DFT results

PET-OMat-S (machine-learned potential) gives La8As2Te4SeS (#12) (remark: without LO-TO splitting) a top optical phonon of 225 cm⁻¹.

DFT-r2SCAN gives CdSn4Te5 (#79) (remark: without LO-TO splitting) a top optical phonon of 106 cm⁻¹.

r²SCAN+rVV10 predicts that BiTaF8 (#11) (remark: without LO-TO splitting) has a top optical phonon of 716 cm⁻¹.

DFT-r2SCAN predicts that ZrPtSi (F-43m) (remark: without LO-TO splitting) has a top optical phonon of 264 cm⁻¹.

DFT-r2SCAN predicts that TaAl (#63) (remark: without LO-TO splitting) has a top optical phonon of 412 cm⁻¹.

DFT-PBEsol gives half-Heusler LiMgBi (#216) (remark: without LO-TO splitting) a top optical phonon of 262 cm⁻¹.

SevenNet-0 (machine-learned potential) predicts that Al7N2P2As3 (Cm) (remark: without LO-TO splitting) has a top optical phonon of 535 cm⁻¹.

DFT-r2SCAN gives strontium orthogermanate (#62) (remark: has imaginary modes; without LO-TO splitting) a top optical phonon of 812 cm⁻¹.

DFT-HSE06 gives SnZrCl6 (#148) (ε_[0001] = +0.8%, uniaxial) (remark: without LO-TO splitting) a top optical phonon of 326 cm⁻¹.

MACE-MPA-0 (machine-learned potential) predicts that Sc4SnC2Sb (#187) (remark: without LO-TO splitting) has a top optical phonon of 443 cm⁻¹.

When unstrained AgGaS2 (I-42d) is measured, the highest zone-centre phonon is 368.3 cm⁻¹ (E(TO) mode). DFT-HSE06 gives chalcopyrite AgGaS2 (I-42d) (+1.2% uniaxial strain along [110]) (remark: without LO-TO splitting) a top optical phonon of 360 cm⁻¹.

DFT-PBEsol predicts that LiH3N3C3S3Cl (R3m) (remark: without LO-TO splitting) has a top optical phonon of 3239 cm⁻¹.